Simulation summary

Crystal  Space group  Case  Method  Result  observed
Sr2YNbO6  Fm-3m  -  DFT-r2SCAN  formation energy -3.32 eV/atom  -
CaZnGe  P-6m2  -  DFT-r2SCAN  volume 21.8 Å³/atom  -
COS  R3m  -  DFT-r2SCAN  density 1.47 g/cm³; energy above competing phases 145 meV/atom; cohesive energy 5.01 eV/atom  -
HgAsO3  P-31m  gap: HSE06, wavelength: 589, thickness: 500  HSE06 (with r²SCAN's spin-orbit coupling added)  calculated band gap with spin-orbit coupling 2.54 eV; calculated excess of the least direct gap over the band gap with spin-orbit coupling 0.32 eV  -
RbKTe  F-43m  -  DFT (LDA)  transverse speed of sound in a polycrystal 1.417 km/s; elastic Debye temperature 132.7 K  -
ScAlSb2O6  P2_1/c  -  r²SCAN+rVV10  volume 11.6 Å³/atom  -
Fe4SiP3  Pm  NM calculation  DFT-r2SCAN  density 6.48 g/cm³; cohesive energy 4.52 eV/atom; states at Fermi level 0.375 per eV per atom  -
TlInSe2  R3m  -  r²SCAN+rVV10  volume 26.6 Å³/atom  TlInSe2 (I4/mcm): volume = 27.77 Å³/atom (diffraction)
MgO  -  [110], [001] shear strain component = +4.5%  DFT-PBE  energy relative to the unstrained cell 8.688 meV/atom; shear stress 6.452 GPa  -
BaIr2Si2  I4/mmm  -  DFT-r2SCAN  formation energy -0.90 eV/atom  -
Li3InF6  R3  -  DFT-PBE  calculated least direct gap 5.39 eV  -
Sr2LaN2Cl  P-3m1  -  DFT-HSE06  magnetic moment 0.00 μB/atom  -
Li2MgCl4  Pc  -  DFT-PBEsol  volume 23.7 Å³/atom  -
Sr2Ni3  P-3m1  double counting: fixed, kelvin: 600  PBEsol+DMFT at 600 K with a fixed double counting  magnetic ions' share of the states at the poorer edge of the gap by DMFT, taken as 0 if there is no gap or a wide band sets it 0.0 %  -
D022 VAl3  -  -  DFT-PBE  mean Fermi velocity 2.113 10⁵ m/s  -
SnGeF4  P2_1  -  r²SCAN+rVV10  highest vibration at Γ, without the longitudinal shift 501 cm⁻¹; strongest Raman line between 120 and 400 cm⁻¹ 387 cm⁻¹; scattering efficiency of the strongest Raman line between 120 and 400 cm⁻¹ 53.8 10⁻⁹ per cm and steradian; scattering efficiency of all the Raman lines between 120 and 400 cm⁻¹, longitudinal ones aside 232.8 10⁻⁹ per cm and steradian; share of the strongest Raman line between 120 and 400 cm⁻¹ in the spectrum's area 13 %  -